Simulation summary

HSE run on Ba₅Si₈O₂₁ (space group Cc) finished: calculated bandgap = 6.3 eV
B3LYP run on B3 BeTe, on the r2SCAN structure finished: calculated bandgap = 3.4 eV [measured: band gap = 2.7 eV (zincblende)]
HSE run on W3Te5S (space group Cm) finished: calculated bandgap = 1.3 eV
r²SCAN run on NaIO₃ (space group Pnma) finished: calculated bandgap = 4.2 eV
HSE run on LaYO₃ (space group Pm-3m) finished: calculated bandgap = 3.5 eV
HSE run on CoRuCuAl₂ (space group Pmn2₁), 2 + 2 superlattice finished: calculated bandgap = 0.0 eV
HSE run on Eu₃Mg₄Y (space group P4/mmm) finished: calculated bandgap = 0.0 eV
DD-RSH-CAM+SOC run on HfTiSn₂C₄ (space group P3m1) finished: calculated bandgap = 1.7 eV